Simulation summary

zirconium(IV) nitride (space group Pnma, no. 62) by DFT-HSE06 → calculated band gap 1.98 eV; vs expt.: band gap 1.8 eV (optical absorption)
ordered Mg0.5Cd0.25Hg0.25S0.5Se0.5 (space group Pmm2, no. 25), (010) in-plane biaxial strain of +3%, no out-of-plane cell relaxation by DFT-r2SCAN → static dielectric constant κ 11.2
Rh4Al (space group I4/m) by DFT-r2SCAN → main component Vzz of the EFG tensor at Rh 2.95 ×10²¹ V/m², EFG asymmetry (Rh) 0.86, main component Vzz of the EFG tensor at Al 0.38 ×10²¹ V/m², EFG asymmetry (Al) 0.00, magnitude of CQ(Al) 1.34 MHz, highest NQR transition frequency for Al 0.401 MHz
WTe8Se7O32 (space group P1, no. 1) by DFT-r2SCAN → formation enthalpy -0.96 eV per atom
tetragonal bismuth oxide bromide (space group P4/nmm, no. 129), temp. 600 K by r²SCAN+rVV10 → 50% thermal conductivity accumulation frequency 48 cm-1, 90% thermal conductivity accumulation frequency 310 cm-1
SnAc2I2 (space group R-3m, no. 166) by r²SCAN+rVV10 → magnitude of CQ(I) 55.2 MHz, highest NQR transition frequency for I 16.6 MHz
InxGa1−xAs (x = 0.9375)/AlAs1−xSbx (x = 0.75) interface, strained to InAs (001) by HSE06 + SOC → conduction band offset (second layer relative to the first layer) 1.23 eV, valence band offset (first layer relative to the second layer) -0.0918 eV, calculated band gap Eg of the first layer 0.277 eV, calculated band gap Eg of the second layer 1.41 eV
AgYOS (space group R-3m, no. 166) by DFT-r2SCAN → main component Vzz of the EFG tensor at Ag 3.75 ×10²¹ V/m², EFG asymmetry (Ag) 0.00, main component Vzz of the EFG tensor at Y -0.89 ×10²¹ V/m², EFG asymmetry (Y) 0.00, main component Vzz of the EFG tensor at O -2.04 ×10²¹ V/m², EFG asymmetry (O) 0.00
Al2CuRh (space group Cmme, no. 67) by DFT-r2SCAN → real relative permittivity (n² − k²) at 633 nm 12, Im(ε) at 633 nm 30
NiK6Cl8 (space group Fm-3m, no. 225) by DFT-HSE06 → size of the largest magnetic moment inside any nickel atomic sphere 1.72 μB
BiRb2HBr6 (space group Cm, no. 8) by r²SCAN+rVV10 → number of electrons in occupied 4p states per Rb atom 6.0, Rb 4p-band center vs. VBM (occupied states) -9.60 eV, number of electrons in occupied 6s states per Bi atom 2.0, Bi 6s-band center vs. VBM (occupied states) -9.35 eV, number of electrons in occupied 6p states per Bi atom 2.1, number of electrons in occupied 1s states per H atom 0.6
WCuNO6 (space group P-1, no. 2) by r²SCAN+rVV10 → atomic volume 11.7 Å³/atom